At the r²SCAN+rVV10 level, orthorhombic PuTe3 (#63) shows a free-carrier plasma frequency of 5.20 eV, a √⟨v_F²⟩ of 10.1 ×10⁵ m/s, a figure of merit ρ0λ of 21.1 ×10⁻¹⁶ Ω m², a lowest plasma frequency ωp of 0.49 eV, a maximum plasma frequency of 6.39 eV and a figure of merit ρλ along the optimal transport axis of 14.0 ×10⁻¹⁶ Ω m².

At the r2SCAN level, monoclinic BaSrTaN3 (#15) shows a ⟨V_Bader⟩(Ba) of 25.6 Å^3, a ⟨V_Bader⟩(Sr) of 16.9 Å^3, a ⟨V_Bader⟩(Ta) of 11.4 Å^3 and a ⟨V_Bader⟩(N) of 17.1 Å^3.

At the r2SCAN level, tetragonal LaFeTh2N5 (#140) shows an energy above the ground-state hull of 76 meV per atom, an E_coh per atom of 6.27 eV/atom, a mass density of 9.24 g/cm3 and a formation energy per atom including spin-orbit coupling of -1.332 eV/atom.

According to r²SCAN+rVV10, tetragonal yttrium vanadate (#141) has a magnetic moment per atom of 0.00 μB per atom.

According to r²SCAN with HSE06 band edges, Zn on Sb's site in ZnSb2O6 (P42/mnm) (in the growth that favours it most) has a ΔEf(q = -3) with the Fermi energy at the VBM of 11.05 eV.

According to r2SCAN, monoclinic CuAgSn4 (#15) has a minimum Cu–Cu interatomic distance of 2.62 angstrom, a shortest Cu–Sn bond length of 2.78 angstrom and a shortest Ag–Sn bond length of 2.84 angstrom.

According to HSE06+SOC, electrons in Sb2SeS2 (Pnma) has a (PF/τ)_max (300 K, abs(S) ≥ 100 μV/K) of 40 ×10¹⁰ W/(m K² s).

According to HSE06, monoclinic MgV3O(PO4)3 (#11) has a highest V on-site moment magnitude within atom-centered spheres of 1.58 μB.

According to r²SCAN shifted to the HSE06 gap, triclinic Cu6OF11 (#1) has a refractive index at 589 nm in a direction 50° from the b axis of 2.25, a refractive index n for 589 nm light polarised at 39° to the c axis of 2.57 and a refractive index for 589 nm light polarised at an angle of 44° to the a-axis of 2.91.

According to r2SCAN, cubic Co7As (#225) has a shear elastic modulus of 74 GPa and a Young's modulus E of 197 GPa.

According to r2SCAN, trigonal CaMg5P4 (#164) (temp. 600 K) has an a-axis lattice thermal conductivity of 1.6 W/m-K, a κL along b of 1.6 W/m-K and a c-axis lattice thermal conductivity of 1.5 W/m-K.

According to r²SCAN+U+rVV10, triclinic AgCrF6 (#2) has a magnetisation μ0M of 0.12 T.

At the r2SCAN level, trigonal AgWAsO6 (#163) shows a shear elastic modulus of 27.4 GPa, a Young's modulus E of 74.5 GPa, a Poisson's coefficient ν of 0.36, a mass density of 6.77 g/cm3, a bulk modulus of elasticity of 62.8 GPa and a universal elastic anisotropy index of 3.7.

According to TPSS, ilmenite CdTiO3 (R-3) (at 6 GPa) has a theoretical smallest valence-to-conduction band gap at the same k-point of 3.430 eV. When CdTiO3 (R-3) is measured, the band gap is 4.03 eV (film, 174.85 nm, UV-Vis transmission).

According to HSE06+SOC, CB electrons in stannite copper cadmium germanium selenide (#121) has a Seebeck coefficient α for a doping density of 1e+18/cm³ at 900 K of -356 μV K⁻¹, a Seebeck coefficient α for a doping density of 1e+19/cm³ at 900 K of -186 μV K⁻¹ and a Seebeck coefficient α for a doping density of 1e+20/cm³ at 900 K of -102 μV K⁻¹.

At the r2SCAN level, rhombohedral BiMg2RhO6 (#146) shows a Pugh's ratio B/G of 1.93, a longitudinal elastic wave velocity (vl) of 6.35 km s⁻¹, a transverse elastic wave velocity vt of 3.51 km s⁻¹, an average elastic wave velocity vm of 3.92 km s⁻¹, a Debye temperature (ΘD) of 520 K and a minimum lattice thermal conductivity of 1.5 W/m-K.

At the r²SCAN+rVV10 level, rhombohedral K3Na3ScCl8 (#166) shows a theoretical minimum direct energy gap of 0.76 eV.

According to HSE06+SOC, holes in PbC4NH5S2 (P-1) has a Seebeck coefficient α for a doping density of 1e+18/cm³ at 300 K of 588 μV K⁻¹, a Seebeck coefficient α for a doping density of 1e+19/cm³ at 300 K of 391 μV K⁻¹, a Seebeck coefficient α for a doping density of 1e+20/cm³ at 300 K of 207 μV K⁻¹ and a Seebeck coefficient α for a doping density of 1e+21/cm³ at 300 K of 58 μV K⁻¹.

According to r²SCAN+rVV10 shifted to the HSE06 gap, triclinic LiClF (#2) has a photon energy at which the direct absorption coefficient reaches 1 μm⁻¹ of 4.79 eV, a theoretical excess of the optical onset over the energy gap of 0.08 eV, a photon energy at which the direct absorption coefficient reaches 10 μm⁻¹ of 6.45 eV, an α_direct at λ = 589 nm of 0.00 per μm and an ideal solar conversion efficiency of a 0.5 micron thick PV cell without phonon-assisted absorption of 0.0 %.

According to HSE06, Ti2ZnGe3 (Amm2) (+2% biaxial strain in the (100) plane, other dimensions held) has a theoretical VBM–CBM gap of 0.00 eV.

At the optB88-vdW level, IrAsTe (Pca21) shows an orientationally averaged effective hole mass (harmonic average) of 0.356 m_e.

According to PBEsol, rhombohedral ordered AlP0.4As0.4Sb0.2 (#160) has a lowest zone-center optical phonon frequency (negative if imaginary) of 43.61 1/cm.

At the r2SCAN level, rhombohedral RbSc(SeO3)(SeO4) (#166) shows a bulk modulus B of 33 GPa.

According to GAM, trigonal Hf3Zr3GeBi2 (#143) (superlattice, 2/2 stacking) (remark: doubtful: it relaxed to a cell whose proportions differ from the given one's by over 8%) has a DOS within ~0.4 eV of EF of 0.745 states/eV per atom.